ErCo3B2 in P6/mmm, #191 was studied in r²SCAN, where its ρ_calc equals 9.60 g/cm3, its energy relative to the most stable decomposition products equals 14 meV per atom and its density of states at the Fermi energy equals 0.34 per eV per atom.
alpha-GeSe in Pnma was studied in r²SCAN, where its electron effective mass m* equals 0.25 m_0.
Within r²SCAN, Ta2Ge in I4/mcm, #140 (remark: without LO-TO splitting) is found to have a highest optical phonon frequency at Γ of 298 cm-1.
Within r²SCAN, SmPdSb2 in P4/nmm is found to have an Eliashberg coupling constant λ of 0.81, a Σλ_ν/λ for the three lowest phonon branches (ν = 1–3) of 35 %, a SC transition temperature with 4f magnetism ignored of 3.6 K, a Tc (anisotropic gap, no 4f moments) of 3.7 K, a McMillan Tc neglecting 4f magnetic moments of 3.9 K and an Allen-Dynes superconducting critical temperature in the absence of 4f moments of 4.0 K.
Within r2SCAN+U+rVV10, V2I3Br3 in Pm, #6 is found to have a max. atomic-sphere spin moment ms of 1.85 μB and a ΔE (lowest non-altermagnetic order minus lowest altermagnetic order) of -1.0 meV per magnetic atom.
Within HSE, K6AsBi (11-20) in P-6m2, #187 (d_slab = 8.9 Å) (remark: doubtful: the gap is so narrow that the bands may be crossed or inverted) is found to have a calculated band gap of 0.11 eV.
Cu2ZnGeS3Te in Cm, #8 was studied in HSE (remark: doubtful: it includes the strain energy of another functional's geometry), where its E_form equals -0.46 eV/atom.
Within r²SCAN, K2Te in Fm-3m is found to have a κL along the highest-κ direction at room temperature (r2SCAN, BTE) of 2.52 W m-1 K-1.
Within r2SCAN+DMFT at 600 K with a fixed double counting, paramagnetic, LaFeGa2Al4 in P4/mmm (double counting: fixed, bands: r2scan, kelvin: 600) is found to have an energy gap from paramagnetic DMFT of 0.0 eV, a largest screened local moment along one axis from paramagnetic DMFT of 0.63 μB and a largest DMFT instantaneous on-site magnetic moment (z component) of 1.67 μB.
Within r²SCAN, Tl8Al6Si6O24ClF in P23, #195 is found to have an E_form of -2.58 eV/atom.
Rb3AcBi2O6 in P-3m1, #164 was studied in r²SCAN, where its mean Bader effective charge QB of Rb equals 0.83 e, its mean Bader effective charge QB of Bi equals 1.56 e, its mean Bader effective charge QB of Ac equals 2.30 e and its mean Bader effective charge QB of O equals -1.32 e.
Within GGA-PBEsol, Hg4SSe2Te in P-4m2 is found to have a bulk modulus K of 51 GPa.
Within r2SCAN+U, SrCu2O3 in Cmmm, #65 is found to have an E_form of -1.59 eV/atom.
Experimentally, unstrained NiMoO4 (C2/m) has an ordered moment of 1.62 μB (for Ni, 1.5 K, neutron powder diffraction). Within GGA-PBEsol, wolframite-type NiMoO4 in P2/c (-1% biaxial strain in the (001) plane) (remark: not the ground state) is found to have a maximum site-projected spin moment of 1.460 μB, an E(ε) − E(0) of 1.817 meV per atom and a direction-averaged in-plane stress σip (positive for tension) of -2.841 GPa.
Within r²SCAN, Ta6NbGa in Pm-3, #200 is found to have a Ta 5d electron count per atom (filled states) of 4.0, a centre of gravity of the occupied Ta 5d states with respect to the Fermi energy of -1.90 eV, a Nb 4d electron count per atom (filled states) of 4.2, a centre of gravity of the occupied Nb 4d states with respect to the Fermi energy of -1.99 eV, a Ga 4s electron count per atom (filled states) of 1.1 and a centre of gravity of the occupied Ga 4s states with respect to the Fermi energy of -7.21 eV.
rhombohedral LaWN3 (carriers: holes) was studied in HSE, where its minimum effective mass of holes over all directions at the HSE06 level equals 1.33 m_0, its mh* in the heaviest direction (HSE06) equals 1.34 m_0, its assured DOS mass md* for holes from HSE06 equals 3.06 m_0, its valence-band Nv*K* at the HSE06 level equals 3.5, its assured HSE06 complexity factor for holes equals 3.5 and its min[E_VB1(k) − E_VB2(k)] for the top two valence bands near the VBM (HSE06) equals 0.63 eV.
Within r²SCAN, Ni6In2SnSb in Pmm2 is found to have a lattice parameter along the a axis of 4.154 Å, a lattice parameter b of 5.147 Å, a lattice constant c of 7.209 Å, a ρ_calc of 8.858 g/cm3 and an average nearest-neighbor distance of 2.479 Å.
Sr9In3O2 in P-3m1, #164 was studied in r²SCAN, where its net magnetic moment μ equals 0.00 μB per atom.
Within r2SCAN+U, CaZnCoF6 in P-31c, #163 (300 K) is found to have an a-axis lattice thermal conductivity of 5.8 W m-1 K-1, a lattice thermal conductivity along [010] of 5.8 W m-1 K-1 and a lattice thermal conductivity along the c axis of 4.3 W m-1 K-1.
Within r²SCAN, Sc6GaS4 in Cmcm is found to have an interband ε2 at 3 eV of 6.3 and an interband ε2 at 5 eV of 5.7.
Within r2SCAN+rVV10, HgGa2GeAs4 (211) in I-42m, #121 is found to have a specific surface energy of 0.82 J m⁻².
Within r²SCAN, K2MgZnAs2 in P-4m2 is found to have an E_form of -0.72 eV/atom.
Within HSE, Na3ScCl6 in P1 is found to have a calculated band gap of 4.97 eV.
La5Rh2Ge5 in C2/m, #12 was studied in r²SCAN, where its ħω_p (intraband, unscreened) equals 2.30 eV, its smallest principal Drude plasma energy ħω_p equals 1.67 eV, its position of the lowest plasmon resonance equals 13.71 eV, its absorptance averaged over the solar spectrum in the opaque limit equals 47 %, its T_lum (film thickness 10 nm) equals 29 % and its width of the hyperbolic frequency range equals 0.00 eV.
Within r²SCAN, Rb2O2H2SeCl4 in Cmc21, #36 is found to have a √⟨u²⟩ per Cartesian component for Rb at 0 K of 0.060 Å, a √⟨u²⟩ per Cartesian component for O at 0 K of 0.084 Å, a √⟨u²⟩ per Cartesian component for H at 0 K of 0.194 Å, a √⟨u²⟩ per Cartesian component for Se at 0 K of 0.047 Å and a √⟨u²⟩ per Cartesian component for Cl at 0 K of 0.069 Å.
Within DFT-LDA, Cu3VS4 in I-42m, #121 (remark: doubtful: it includes the strain energy of another functional's geometry) is found to have an E_form of -0.59 eV/atom.
InSiSe3 in P-31m was studied in HSE06 with spin–orbit coupling, where its thermopower of the undoped material at 900 K assuming DOS-proportional scattering equals -862 μV/K.
Within r²SCAN, Ca2Pd3 in Cmce, #64 is found to have a shear modulus of 27 GPa and a Young's modulus E of 73 GPa.
Within r²SCAN, TiRhGa in P63/mmc is found to have a mean Bader effective charge QB of Ti of 1.27 e, a mean Bader effective charge QB of Rh of -1.24 e and a mean Bader effective charge QB of Ga of -0.02 e.
Within r2SCAN+rVV10 shifted to the HSE06 gap, C12H8CoN4 in C2/c, #15 is found to have a long-wavelength refractive index of 1.83, a high-frequency dielectric constant of 3.37, a 589 nm refractive index of 1.89, a birefringence Δn at long wavelengths of 0.357, a double refraction for 589 nm light of 0.412 and a reciprocal dispersive power of 21.
Within r²SCAN, Nd5As4O12Cl3 in P2/c, #13 is found to have an O 2p electron count per atom (filled states) of 4.9, an occupied O 2p band center relative to the valence band maximum of -2.84 eV, a Cl 3p electron count per atom (filled states) of 5.5 and an occupied Cl 3p band center relative to the valence band maximum of -2.15 eV.
ReO3-type ScF3 was studied in r²SCAN, where its Sc 3d electron count per atom (filled states) equals 1.0, its occupied Sc 3d band center relative to the valence band maximum equals -2.01 eV, its F 2p electron count per atom (filled states) equals 5.6 and its occupied F 2p band center relative to the valence band maximum equals -1.27 eV.